Formula & Symmetry & System & Theory & Remark & Result & measured \\
\hline
CsAgYCl6 & C2 & - & r2SCAN+rVV10 shifted to the HSE06 gap & - & long-wavelength refractive index 1.77; ion-clamped dielectric constant 3.13; 589 nm refractive index 1.80; zero-frequency electronic birefringence Δn(0) 0.201; birefringence at a wavelength of 589 nm 0.475; absorption threshold for vertical transitions at α = 1 μm⁻¹ 1.73 eV & - \\
monoclinic Al$_4$SiO$_8$ & C2/m, #12 & Cl$_\text{O}$, site 4i at 0.36 0 0.54, in the growth that favours it most & r2SCAN with HSE06 band edges & - & formation energy ΔE$_f$ with the Fermi level at the center of the bandgap 2.02 eV & - \\
cubic Cs$_4$CaPb$_3$F$_{12}$ & Im$\bar{3}$m, #229 & - & r2SCAN meta-GGA & - & V$_{zz}$ at the Cs nucleus -1.79 ×10²¹ V/m²; electric field gradient asymmetry η at the cesium nucleus 0.00; magnitude of e²qQ/h at the Cs site 0.148 MHz; highest-frequency Cs NQR line 0.032 MHz; V$_{zz}$ at the Ca nucleus 0.00 ×10²¹ V/m²; V$_{zz}$ at the Pb nucleus 8.84 ×10²¹ V/m² & - \\
tetragonal Cr$_2$Th$_3$N$_6$ & I4/mmm, #139 & j: 1.0, double counting: following, bands: r2scan, kelvin: 600 & r2SCAN+DMFT at 600 K with J = 1 eV, paramagnetic & - & energy gap from paramagnetic DMFT 0.0 eV; largest screened local moment along one axis from paramagnetic DMFT 2.48 μ_B; max. local √⟨m_z²⟩ (DMFT) 2.875 μ_B & - \\
orthorhombic Pd$_6$Si & Cmcm, #63 & (101) face & r2SCAN meta-GGA & - & E$_{vac}$ − E$_F$ 4.79 eV & - \\
monoclinic ZrO2 & P21/c & N on O's site next to Nb on Zr's site & HSE06 hybrid DFT & N_O–Nb_Zr(+6) may not be converged & total magnetization for charge state q = +6 0 μ_B & - \\
tetragonal TbY$_4$N$_5$ & I4/mmm, #139 & - & r2SCAN meta-GGA & - & mean atomic volume 14.7 Å³/atom & - \\
tetragonal KRb3Pt2H4 & P-4m2, #115 & uniaxial [100] strain of -1.6% & HSE06 hybrid DFT & - & computed lowest direct bandgap 2.852 eV & - \\
α-CsReO$_4$ & - & - & r2SCAN0 & - & computed lowest direct bandgap 6.777 eV & - \\
a-Al$_{17.2}$La$_{12.2}$Hf$_{8.8}$O$_{61.8}$ & - & - & r2SCAN+rVV10 & a learned potential made the glass; this method failed its lab check; its conductivities tend to be low & k$_{AF}$ (T = 100 K) 0.372 W/mK; k$_{AF}$ (T = 150 K) 0.519 W/mK; k$_{AF}$ (T = 200 K) 0.628 W/mK; k$_{AF}$ (T = 250 K) 0.707 W/mK; k$_{AF}$ (T = 400 K) 0.834 W/mK; k$_{AF}$ (T = 500 K) 0.874 W/mK & - \\
Cs$_2$AgBiCl$_6$ double perovskite & - & - & MS2 & - & mean atomic volume 31.6 Å³/atom & volume 31.43 Å³/atom (293 K, diffraction) \\
monoclinic Hf$_3$VMoC$_5$ & Cm, #8 & - & MS0 & - & computed energy gap 0.00 eV & - \\
monoclinic HfVO$_4$ & P2/c, #13 & temperature: 300 & HSE06 hybrid DFT & without scattering by spins & BTE-calculated κ$_{latt}$ in the direction of easiest heat flow at 300 K (DFT-HSE06) 9.57 W/mK; κ$_L$,avg (300 K, isotopically pure, BTE, HSE06) 8.22 W/mK; 300 K lattice thermal conductivity (LTC) along a from the Peierls–Boltzmann equation using HSE06 9.19 W/mK; HSE06 phonon thermal conductivity in the b direction at 300 K from Boltzmann transport theory 6.05 W/mK; c-axis κ$_l$ at T = 300 K obtained by solving the BTE at the HSE06 level 9.29 W/mK & - \\
tetragonal UZr$_4$N$_5$ & I4/m, #87 & - & r2SCAN meta-GGA & - & U 6d contribution to N(E$_F$) in states per eV per U atom 0.12; U 5f contribution to N(E$_F$) in states per eV per U atom 1.79; Zr 4d contribution to N(E$_F$) in states per eV per Zr atom 0.42; N 2p contribution to N(E$_F$) in states per eV per N atom 0.050 & - \\
Mo3TiC2Ge2 & P3m1 & - & r2SCAN meta-GGA & - & ρ(300 K) 42.3 μΩ-cm & - \\
cubic Cd$_3$ZnS$_4$ & P$\bar{4}$3m, #215 & - & GW (G0W0 from r2SCAN) & - & computed min. direct gap 2.53 eV; Z(VBM) 0.77; quasiparticle residue at the bottom of the conduction band 0.81; computed band gap with SOC 2.51 eV; computed minimum direct band gap with spin-orbit coupling 2.51 eV & - \\